Simulation summary

- RuCoNi₃Al₅ in Amm2, +3% uniaxial strain along [010]: r2SCAN+rVV10 calculated energy band gap 0.00 eV
- ordered K₂SbBr₁.₅Cl₄.₅ in P1: HSEsol total magnetic moment per atom 0.00 μ_B/atom
- AuAg2In in P-6m2: PBEsol average volume per atom 18.2 Å3/atom
- Ge2CO2, sheet, +1.5% biaxial strain in its plane: PBE+D3 valence band maximum below the vacuum level 7.80 eV
- BiSb₃Te₆, As_Te (site 1 of 6) in a sheet, 1 in 12: PBE (remark: doubtful) total magnetization of the cell 0.179 μB, largest local spin magnetic moment μ_spin 0.009 μB
- LiCo₂Ge in Fm3̄m, (110) facet: PET-MAD MLIP molecular adsorption energy of NH₃ (MLIP-relaxed structures) -0.55 eV
- monoclinic wolframite scandium niobate: PBEsol low-frequency dielectric constant 26.3
- cubic calcium fluoride: a learned potential, quasi-harmonic to first order, on a structure that the potential relaxed and DFT didn't average linear thermal expansion coefficient at 300 K (machine-learning potential) 17.7 ppm/°C, linear thermal expansivity α averaged over 300–1000 K with a machine-learned force field 19.5 ppm/°C, average Grüneisen parameter at 300 K from a machine-learning potential 1.72, constant-volume temperature derivative of pressure at 300 K from a machine-learned force field 4.60 MPa/K, MLIP-predicted coefficient of thermal expansion α_a at 300 K 17.7 ppm/°C, linear thermal expansion coefficient along the b axis at 300 K from a machine-learned potential 17.7 ppm/°C; vs experiment: linear thermal expansion coefficient = 18.9 10⁻⁶/K (Kodak Irtran 3), Grüneisen parameter = 1.89 (high-temperature value, thermal expansion), linear thermal expansion coefficient = 18.85 10⁻⁶/K (fluorite)
- Ti₃Si in P6₃/mmc: r2SCAN total magnetic moment per atom 0.00 μ_B/atom
- Ra₇O₄I₆ in C2/m: r2SCAN+rVV10 calculated density 6.41 g/cm3, energy relative to the most stable decomposition products 93 meV per atom, E_coh 4.20 eV atom⁻¹
- BeCN₂ in I4̄m2: a fit to the RPA's screening (on r2SCAN's bands) reciprocal screening length 1.41 Å⁻¹
- CaMg₂N₂ (calcium magnesium nitride) in P3̄m1: CHGNet 0.3.0+D3(BJ) (machine-learned potential) frequency of the lowest Γ-point optical mode (negative values denote imaginary frequencies) 113.2 cm-1
- B-tantala: HSE06 calculated lowest direct bandgap 4.703 eV; vs experiment: Ta2O5 (Amm2): band gap = 4.0 eV (powder, diffuse reflectance)
- Th₂Ru in I4/mcm: PBEsol total magnetic moment per atom 0.00 μ_B/atom
- phenacite-type germanium(IV) nitride, +1% biaxial strain in the (0001) plane: PBE (remark: doubtful) directionally averaged hole effective mass (harmonic mean) 3.989 m_0
- TiCuAl₂ in P4/mmm: EAM (force field) (remark: doubtful: it relaxed to a cell whose proportions differ from the given one's by over 8%) C44 47.17 GPa, Poisson's ratio (Voigt–Reuss–Hill average) 0.303, longitudinal sound velocity v_l (polycrystalline) 5.382 km s⁻¹, polycrystalline transverse sound velocity 2.863 km s⁻¹, elastic-constant Debye temperature T_D 379.4 K
- Sr(PF6)Cl in Pnma: the Bethe-Salpeter equation (on r2SCAN's bands) total oscillator strength density of the lowest-lying bright exciton 0.27 per nm³, singlet–triplet exchange splitting of the lowest exciton 88.0 meV, f_osc (first bright exciton, optimal polarization) 0.8 per nm³, lowest singlet exciton binding energy from the Bethe–Salpeter equation 1.165 eV, splitting between the lowest singlet and the lowest bright exciton 0.000 meV, energy of the first non-dark singlet exciton relative to the lowest singlet 0.000 meV
- Ca3NSb in Pm-3m, -2% biaxial strain in the (111) plane: PBEsol (remark: doubtful: the gap is so narrow that the bands may be inverted) directionally averaged hole effective mass (harmonic mean) 0.117 m_0
- AcPtGe in I41md: r2SCAN total magnetic moment per atom 0.00 μ_B/atom
- beta-silicon nitride, +1.6% biaxial strain in the (11-20) plane: r2SCAN+D4 low-frequency dielectric constant 7.8; vs experiment: unstrained Si3N4 (β, P63/m): static permittivity = 7.9 (ceramic, 298 K)
- MgHgIn in I4mm, wavelength: 260, thickness: 10: r2SCAN minimum plasma energy over polarizations 7.12 eV, intermediate-to-maximum principal plasma frequency ratio 1, reflectivity at 260 nm 81 %, quasi-static Q_LSPR (−ε_1/ε_2) at 260 nm 3.23, lightness index L* 96, CIELAB red–green component 0.00
- RaPbF₄ in Cm: r2SCAN, harmonic lowest Γ-point optical phonon frequency (r2SCAN, negative if imaginary) 21 cm-1, highest zone-centre mode frequency from r²SCAN, neglecting LO–TO splitting 294 cm-1, lowest r2SCAN vibrational frequency among modes that double the unit cell (negative for an imaginary mode) -23 cm-1, r2SCAN most negative phonon frequency (0 if no imaginary modes) -23 cm-1, highest r2SCAN phonon frequency 329 cm-1
- Hf₂FeTe in P6₃/mmc: r2SCAN (remark: the magnetic order is undecided) total magnetic moment per atom 0.00 μ_B/atom
- CaMgZn in Pnma: PBE B_0 35 GPa
- TaBr₂F₂ in Cmmm: r2SCAN+rVV10 formation enthalpy -2.16 eV atom⁻¹
- beta-indium monoselenide: PBE+D3 frequency of the lowest Γ-point optical mode (negative values denote imaginary frequencies) 19.37 cm-1
- Na₂CoO₃ in Cmc2₁: r2SCAN+U total magnetic moment per atom 0.00 μ_B/atom
- Ru₂VSb in Fm3̄m: r2SCAN highest magnetic moment on any atom 1.89 μB, saturation magnetisation μ_0M_s 0.00 T, E(lowest non-FM order) − E(FM) -36 meV per magnetic atom
- PbSi₅N₈ in R3̄m: GFN1-xTB (tight binding) calculated energy band gap 1.76 eV
- TaC (tantalum monocarbide) in P6̄2m: PBE density of states N(E) averaged over approximately E_F ± 0.2 eV 0.643 states/eV per atom
- NiS₂ (nickel disulfide) in Pbca: r2SCAN+rVV10 formation enthalpy -0.36 eV atom⁻¹; vs experiment: NiS2 (Pa-3): formation enthalpy = -131.4 kJ/mol, or -0.454 eV/atom (298 K)
- GaSe (gallium(II) selenide), 2D sheet, two layers, turned 180°, Se over Se: PET-OMAD-S+D3(BJ) (machine-learned potential) interlayer binding energy of the bilayer 0.330 J/m2